- Al₂O₉V₄ [P3̄c1, #165]: DFT-r2SCAN modulus of elasticity in shear 105 GPa, tensile modulus 272 GPa
- GaSn2Ge [I-42d]: DFT-r2SCAN modulus of elasticity in shear 12.0 GPa, tensile modulus 33.2 GPa, Poisson's ratio ν 0.39, mass per unit volume 5.44 g cm⁻³, B 48.4 GPa, A^U 1.1
- W2SeSTe2 [Pm]: GLLB-SC effective mass of electrons 0.65 mₑ
- Ba₂SnZn₃ [Fmmm, #69]: DFT-r2SCAN shortest Zn–Zn distance 2.59 Å, minimum Zn–Sn interatomic distance 2.71 Å, minimum Ba–Zn interatomic distance 3.47 Å
- NiPt₆Zn₅ [Immm, #71]: DFT-r2SCAN unsigned on-site spin magnetic moment (Ni, w/ SOC) 0.90 μ_B
- InLa₂Pt [Cmcm, #63]: DFT-r2SCAN wavelength of the dip in R(λ) 400 nm, reflectivity at the bottom of the spectral dip 34 %
- orthorhombic perovskite lanthanum scandate: full matrix elements in PBEsol, on HSE06's bands electron mobility calculated with full electron–phonon matrix elements 19 cm2/V·s
- Ni2Si [P-62m]: DFT-r2SCAN Eliashberg coupling constant λ 0.21, relative contribution of the three lowest phonon branches to λ 26 %, superconducting transition temperature 0.00 K, anisotropic T_c 0.00 K, electronic specific heat coefficient γ including electron-phonon enhancement 2.6 mJ/(K² mol of formula units), density of states at the Fermi level for both spins 0.30 per eV per atom
- Sr₂Si(100) [Pnma] on top of LaAlO₃(0001) [R3̄c]: r2SCAN+rVV10 ideal work of separation (W_sep) 1.10 J/m², d_min (film–substrate) 2.48 Å, interface dipole barrier 0.31 eV
- Hf₂MoNi [P4/mmm, #123]: DFT-r2SCAN E_f -0.24 eV/atom
- PuRb₃Se₆Y₂ [C2/m, #12]: r2SCAN+rVV10 shifted to the HSE06 gap calculated absorption threshold measured from the band-gap energy 0.74 eV, lowest photon energy with direct absorption coefficient α_dir ≥ 10 μm⁻¹ 4.18 eV, direct absorption coefficient at 589 nm 0.00 per μm, ideal solar cell efficiency η (thickness L = 0.5 μm, direct absorption) 2.9 %
- melt-quenched amorphous Si-Al-O-N (cation ratio Si:Al = 70:30, N/(N+O) = 0.17): a learned potential ρ_mass 2.523 g cm⁻³, atomic density (N) 75.480 atoms/nm³, mean cation coordination number 4.061
- Au₂InLa₃ [P4/mmm, #123]: DFT-r2SCAN unscreened plasma frequency 4.04 eV, RMS Fermi velocity 4.95 ×10⁵ m/s, product of resistivity and mean free path 16.6 ×10⁻¹⁶ Ω m², minimum plasma frequency 3.97 eV, maximum plasma frequency 4.17 eV, ρλ product along the best axis 15.4 ×10⁻¹⁶ Ω m²
- β-cesium sulfate, N replacing O (N_O), Wyckoff 4c, x = 0.2, y = 0.25, z = 0.45: r2SCAN with HSE06 band edges ZPL position for electron capture by a center of charge 0 3.77 eV, relaxation energy for electron capture in charge state 0 1.29 eV, average vibrational quantum for electron capture by a centre of charge 0 83 meV, classical barrier for nonradiative electron capture in the 0 charge state 1.19 eV, E_em (radiative e⁻ capture, initial charge 0) 2.47 eV, emission bandwidth at room temperature for electron capture by a center of charge 0 0.80 eV
- C₂SSnZr₄ [P6̄m2, #187]: DFT-r2SCAN DOS(E_F) 0.38 per eV per atom
- tetragonal barium molybdate: DFT-r2SCAN mean atomic volume 16.8 Å³/atom [observed: volume = 16.67 Å³/atom (298 K, diffraction)]
- CoSiTi₄ [I422, #97]: MACE-MPA-0 (machine-learned potential) lowest optical phonon frequency at Γ (imaginary shown as negative) 80.55 cm⁻¹
- Hg₃In₂SSe₅ [R3, #146]: r2SCAN+rVV10 E above hull 34 meV per atom, crystal binding energy relative to isolated atoms 2.63 eV/atom, mass per unit volume 6.77 g cm⁻³, formation energy with SOC -0.444 eV/atom
- CoO₁₀P₂Ti₂ [P2₁/c, #14]: DFT-HSE06 calculated E_g (direct) 4.05 eV
- Nb₂Pd [Fmmm, #69]: HSE12s lowest optical phonon frequency at Γ (imaginary shown as negative) 81.07 cm⁻¹
- La2InO2 [I4/mmm]: DFT-HSE06 calculated energy band gap 0.14 eV
- SrRh5As2 [Immm]: r2SCAN, at 300 K with vibrations vibrationally corrected r²SCAN volume at room temperature 17.03 Å³/atom
- AgAu₄Zn₂ [I4/mmm, #139]: DFT-r2SCAN color coordinate L* 88, a* 5, colour coordinate b* 9, CIELAB chroma C* 10
- FH₂K₂Rb [I4/mmm, #139]: HSE06+BSE binding energy E_bind of the lowest momentum-direct exciton 1.244 eV, E_X (lowest bright state) 3.707 eV, n(589 nm) with excitonic effects 1.816
- CoZn13 [C2/m]: DFT-r2SCAN average Bader charge of Co -0.40 e, average Bader charge of Zn 0.03 e
- Al₄Ge₂W₃ [C2, #5]: DFT-r2SCAN elastic constant C11 361 GPa, elastic constant C12 85.4 GPa, elastic constant C13 93.8 GPa, elastic constant C22 351 GPa, elastic constant C23 78.9 GPa, elastic constant C33 430 GPa
- eta-manganese(II) nitride: r2SCAN+DMFT at 600 K, paramagnetic, with an assumed rate for phonons dc resistivity ρ at T = 600 K (DMFT) 219 μΩ-cm, S (DMFT, 600 K) -14 μV/K
- BPSe₄ [I4̄, #82]: DFT-r2SCAN E_f -0.14 eV/atom
- CoFe₂Ni₃ [Cmmm, #65]: DFT-r2SCAN E_f -0.11 eV/atom
- Ga₃Ni₄SiY₂ [P4̄m2, #115]: DFT-r2SCAN average Bader charge of Y 1.75 e, average Bader charge of Ni -0.72 e, average Bader charge of Ga -0.16 e, average Bader charge of Si -0.16 e
- Cd4TeSe2S [I-42m], S vacancy: r2SCAN+rVV10 with HSE06 band edges ε(2+/0) − E_v 0.73 eV, E_c − ε(2+/0) 0.82 eV
- Ag₃F₁₀Fr₄ [I4/mmm, #139]: DFT-r2SCAN average Bader charge of Fr 0.94 e, average Bader charge of Ag 1.20 e, average Bader charge of F -0.74 e